Simulation summary

Task: estimate the r2SCAN result for Al2Cu2Zr in I4/mmm, No. 139.
Answer: 450 nm reflectance 49 %, 550 nm reflectance 53 %, 633 nm reflectance 56 % and 650 nm reflectance 55 %

Measurements on WO3 (P21/c) find a surface electron affinity of 6.4 eV.
Q: What does HSE06 give for WO3(010) surface in Pbcm, No. 57 (top layer O, then W, from the bulk band edges)?
A: The surface electron affinity χ is 6.01 eV.

Q: What does r²SCANh give for C15 Cr2Nb in Fd-3m, No. 227?
A: The magnetic moment per atom is 0.07 Bohr magnetons per atom.

Task: estimate the r2SCAN result for Mg2VO3(PO4) in Cm.
Answer: main Raman peak position 829 1/cm, area fraction of the most intense Raman line in per cent 25, differential Raman cross section per unit volume of the strongest line 120 ×10⁻⁹ per cm per sr, Raman efficiency (total) 470 ×10⁻⁹ per cm per sr and mean ε_∞ 3.29

Q: What does r2SCAN give for TmAl3B4O12 in R32, No. 155?
A: The vibrational Helmholtz free energy at 50 K is 109 meV atom⁻¹, the vibrational Helmholtz free energy at 100 K is 108 meV atom⁻¹, the vibrational Helmholtz free energy at 200 K is 104 meV atom⁻¹, the vibrational Helmholtz free energy at 298 K is 94 meV atom⁻¹, the vibrational Helmholtz free energy at 600 K is 37 meV atom⁻¹ and the vibrational Helmholtz free energy at 1000 K is -88 meV atom⁻¹.

In experiments on Be (P63/mmc), the shear modulus is 141 GPa (293 K, low reliability), the Young's modulus is 300 GPa (hcp, 293 K), the Poisson's ratio is 0.05 (293 K), the C11 is 292.3 GPa (hcp, single crystal, 298 K), the C12 is 26.8 GPa (single crystal, 300 K) and the C13 is 14 GPa (hcp, single crystal, 298 K).
Task: estimate the PBE+D3 result for Be in P63/mmc, No. 194.
Answer: G_iso 174 GPa, isotropic modulus of elasticity E 365 GPa, isotropic transverse contraction ratio 0.0458, stiffness matrix element C11 344 GPa, stiffness matrix element C12 32.8 GPa and stiffness matrix element C13 7.3 GPa

Q: What does PET-OMAD-S+D3(BJ) (machine-learned potential) give for Al4PAsSb2 in P3m1?
A: The minimum optical phonon frequency ω_min at the Γ point (imaginary modes negative) is 38.99 1/cm.

Q: What does r2SCAN give for Rh5WV2 in Pbam, No. 55?
A: The Fermi-level density of states g(E_F) in the presence of SOC is 0.66 per eV per atom and the cohesive energy with SOC is 5.71 eV per atom.

Q: What does r²SCAN+U give for WPaO4 in I-4m2, No. 119?
A: The hull distance is 219 meV atom⁻¹ and the calculated density is 8.61 g/cm^3.

Q: What does r2SCAN give for Ag2Br2F in Pnma, No. 62?
A: The interband contribution to ε_2 at 0.5 eV is 47, the interband contribution to ε_2 at 0.75 eV is 19, the interband contribution to ε_2 at 1 eV is 6.5, the interband contribution to ε_2 at 1.25 eV is 4.1, the interband contribution to ε_2 at 1.5 eV is 2.4 and the interband contribution to ε_2 at 2 eV is 1.3.

Q: What does HSE06 with spin–orbit coupling give for Bi2Sr2O2Se3 in C2/m, No. 12?
A: The undoped conductivity σ divided by scattering time τ at 600 K is 4.7e-05 ×10¹⁸ per Ω m s and the undoped conductivity σ divided by scattering time τ at 900 K is 0.0050 ×10¹⁸ per Ω m s.

Q: What does PBEsol give for Ga3Co4Mn in Pmmm, No. 47 (+1.6% biaxial strain in the (100) plane)?
A: The magnetic moment per atom is 0.57 Bohr magnetons per atom.

In the lab, unstrained MgSe (rock salt, Fm-3m) shows a density of 4.21 g/cm³.
Q: What does r2SCAN give for MgSe in P42/mnm (+1.6% biaxial strain in the (100) plane)?
A: The unit cell dimension c is 4.339 Å, the calculated density is 3.133 g/cm^3, the average distance from each atom to its closest neighbor is 2.567 Å, the minimum distance from Se to its nearest neighbors is 2.567 Å, the longest Se–neighbour distance in the first coordination sphere is 2.598 Å and the strain component in the direction normal to (100) is -3.240 %.

Task: estimate the r2SCAN result for BaEuCu2Se2F2 in P4mm.
Answer: electron DOS effective mass 0.20 m₀, electron effective density of states (Nc) at 300 K 2.3e+18 cm⁻³, energy of the next same-spin conduction band above the lowest conduction band 0.11 eV, energy distance to the bottom of the conduction band of opposite spin 0.20 eV, hole DOS mass m_dh 26 m₀ and hole effective density of states (Nv) at 300 K 3.3e+21 cm⁻³

Task: estimate the HSE06 with spin–orbit coupling result for electrons as charge carriers in Mo2AlCsO8 in P-3m1, No. 164.
Answer: thermoelectric power at 900 K and a carrier density of 1e+18 cm⁻³ -834 μV K⁻¹, thermoelectric power at 900 K and a carrier density of 1e+19 cm⁻³ -636 μV K⁻¹, thermoelectric power at 900 K and a carrier density of 1e+20 cm⁻³ -438 μV K⁻¹ and thermoelectric power at 900 K and a carrier density of 1e+21 cm⁻³ -238 μV K⁻¹

Q: What does r²SCAN+rVV10 with HSE06 band edges give for substitutional Ba on the Rb site in Rb3Cs2Br5 in C2/m, No. 12 (site 2a at 0 0 0)?
A: The E(+/0) - E_VBM is 4.99 eV and the E_CBM - E(+/0) is 0.21 eV.

Task: estimate the r2SCAN result for InNi2Ho2 in P4/mbm, No. 127.
Answer: L* (CIELAB colour) 80, CIELAB a* (+ red, − green) 0.00, CIELAB b* (+ yellow, − blue) 3 and CIELAB chroma C* 3

Q: What does r²SCAN+rVV10 give for UBa2Cs2S6 in C2/m, No. 12 (at 600 K)?
A: The percentage ratio of third-order to harmonic forces under classical thermal sampling is 28, the 100 × τ_4ph⁻¹/τ_total⁻¹ for heat-carrying modes is 18 and the wave-like tunneling share of κ_L in percent is 20.

Measurements on Al2O3 (R-3c) find a volume of 8.53 Å³/atom (diffraction).
Task: estimate the r2SCAN result for Al2O3 in C2/m, No. 12.
Answer: atomic volume 9.2 Å3/atom

Task: estimate the r2SCAN result for RhNb3N in Cmcm, No. 63.
Answer: worst-axis ρ_0λ 14.9 ×10⁻¹⁶ Ω m²

Q: What does r2SCAN give for InAu2PdCo in P3m1, No. 156 (+2% uniaxial strain along [0001])?
A: The a-axis lattice constant is 4.275 Å, the unit cell dimension c is 5.787 Å, the calculated density is 12.22 g/cm^3, the average distance from each atom to its closest neighbor is 2.676 Å, the minimum distance from Au to its nearest neighbors is 2.576 Å and the longest Au–neighbour distance in the first coordination sphere is 2.973 Å.

Q: What does r2SCAN give for AuCo3N in Pm-3m, No. 221?
A: The atomic volume is 11.2 Å3/atom.

Task: estimate the r2SCAN result for Pd2MnTe3 in C2/m, No. 12.
Answer: magnitude of m_s(Mn) with SOC 4.02 Bohr magnetons and magnitude of m_s(Pd) with SOC 0.11 Bohr magnetons

Task: estimate the r2SCAN result for IrRu4Zr5 in P4/mmm, No. 123.
Answer: minimum Zr–Ru interatomic distance 2.82 Å and minimum Zr–Ir interatomic distance 2.83 Å

Q: What does r2SCAN give for Ga3ZnSr2 in Fmmm, No. 69?
A: The minimum Ga–Ga interatomic distance is 2.49 Å, the minimum Zn–Ga interatomic distance is 2.51 Å and the minimum Sr–Zn interatomic distance is 3.42 Å.

Q: What does r2SCAN give for Pt3La4Te in P63/mmc, No. 194?
A: The λ_dip (reflectance) is 510 nm and the dip reflectance is 17 %.

Q: What does r2SCAN give for La14YZr in P4/mmm?
A: The elastic tensor component C11 is 43.6 GPa, the elastic tensor component C12 is 10.4 GPa, the elastic tensor component C13 is 21.8 GPa, the elastic tensor component C33 is 32.2 GPa, the elastic tensor component C44 is 16.8 GPa and the elastic tensor component C66 is 7.0 GPa.

Q: What does r²SCAN+rVV10 give for In2NaRbBr6 in R3, No. 146?
A: The energy separation ΔE to the next valence band is 1.45 eV.

Q: What does r²SCAN+rVV10 give for AuAsTe in P-1?
A: The K_0 is 35 GPa.

Q: What does r²SCAN+D3(BJ) give for ZrCl4 in I-42m, No. 121 (at 8 GPa)?
A: The minimum optical phonon frequency ω_min at the Γ point (imaginary modes negative) is 82.45 1/cm.

Q: What does r2SCAN give for the (11-1) facet of dolerophanite (Cu2O5S) (top layer half a layer of Cu, then O, O, S and CuO2)?
A: The surface energy γ is 0.53 J m⁻².

Q: What does r2SCAN give for Mg2LaH7 in P41212, No. 92?
A: The powder d_eff is 0.00 pm/V and the maximum SHG coefficient d for parallel pump and harmonic polarizations is 0.00 pm/V.